At the r²SCAN+rVV10 with dielectric-dependent hybrid r²SCAN band edges level, I-42d CuGaTe2(110) on I-42d CuAlTe2(110) (remark: this method missed its lab check) shows a barrier height for electrons going from the substrate to the film of -0.75 eV.
At the r2SCAN meta-GGA level, ZnPdMgSc (space group F4̄3m) shows a position of the reflectivity dip of 430 nm and a reflectance at the dip of 34 %.
When MoCaO4 (I41/a) is measured, the band gap is 3.87 eV (powder, optical band gap). At the HSE06 hybrid DFT level, MoCaO₄ (space group P4/nbm) shows a calculated band-gap energy of 4.4 eV.
According to r²SCAN+rVV10, Cr₂PtO₈ (space group C2/m) has a formation energy per atom of -1.4 eV per atom.
According to r²SCAN+rVV10, SnUTe (space group P4/nmm) has a d_NN(Sn–Sn) of 3.02 angstrom and a d_NN(U–Te) of 3.15 angstrom.
According to r2SCAN meta-GGA, Ho2Ru2O7 (space group Fd-3m) has a maximum atomic-sphere spin moment excluding 4f moments of 1.18 μB.
At the HSE06 hybrid DFT level, Mo₂Nb₂O₁₁ (space group Cm) shows a calculated lowest direct bandgap of 3.60 eV.
At the SCAN+rVV10 level, NiCu₃Ti₁₂ (space group I4/mmm) shows a calculated band-gap energy of 0.0 eV.
At the r2SCAN meta-GGA level, Sn₃Rh₂CoMg₃ (space group P6̄2m) shows a Co 3d orbital occupancy per atom of 8.0, an occupied Co 3d band center relative to the Fermi level of -1.77 eV, a Rh 4d orbital occupancy per atom of 8.7, an occupied Rh 4d band center relative to the Fermi level of -2.16 eV, a Sn 5s orbital occupancy per atom of 1.5 and an occupied Sn 5s band center relative to the Fermi level of -7.74 eV.
At the r2SCAN meta-GGA level, MgCu₂SiSe₂S₂ (space group Fmm2) shows a density-of-states mass of conduction electrons of 0.24 mₑ, an electron effective density of states (Nc) at 300 K of 2.9e+18 per cm³, a CB1–CB2 separation of 0.44 eV, a hole mass of 1.0 mₑ, a valence-band density-of-states effective mass of 1.7 mₑ and an effective valence band density of states (300 K) of 5.8e+19 per cm³.
According to r²SCAN+rVV10, AgTeSe₂ (space group Pmn2₁) has a mean Bader effective charge Q_B of Ag of 0.35 e, a mean Bader effective charge Q_B of Te of 0.54 e and a mean Bader effective charge Q_B of Se of -0.45 e.
According to HSE06 hybrid DFT, ZrNa₂Ge₂O₇ (space group P1̄) has a calculated band-gap energy of 5.7 eV.